Simulation summary

- triclinic Cs$_3$CuU$_4$V$_4$O$_{24}$ (space group P1): r²SCAN bulk elastic modulus 41 GPa
- C9H14O2 (space group P21): r2SCAN+rVV10 bulk elastic modulus 11 GPa
- triclinic AgTiPS$_5$ (space group P-1): r2SCAN+rVV10 bulk elastic modulus 22 GPa
- rhombohedral germanium monoselenide (space group R3m): r²SCAN bulk elastic modulus 32 GPa [experimental value: GeSe (Pnma): bulk modulus = 37.9 GPa]
- PdGeS4 (space group P2/m): rVV10 bulk elastic modulus 42 GPa
- NaMgCoH6 (space group F-43m): r²SCAN bulk elastic modulus 58 GPa
- monoclinic Mn$_5$Ti(PO$_4$)$_6$ (space group P2$_1$): r2SCAN+U bulk elastic modulus 49 GPa
- orthorhombic La$_2$Cu$_2$Sn$_3$ (space group Cmcm): r²SCAN bulk elastic modulus 73 GPa
- spherocobaltite (cobalt(II) carbonate): PBE0, Reuss's bound, as under hydrostatic pressure bulk elastic modulus 123 GPa [experimental value: bulk modulus = 125 GPa (calcite structure, powder, 300 K, high-pressure energy-dispersive XRD)]
- NaCl-type strontia: r²SCAN bulk elastic modulus 94 GPa [experimental value: bulk modulus = 91 GPa (NaCl type, mean cation polyhedral modulus, equals crystal's by symmetry)]
- rock-salt cesium fluoride: GGA-PBE bulk elastic modulus 21 GPa [experimental value: bulk modulus = 23.5 GPa (NaCl structure, 298 K, adiabatic)]
- orthorhombic GdNi$_4$Si (space group Cmmm): r²SCAN bulk elastic modulus 166 GPa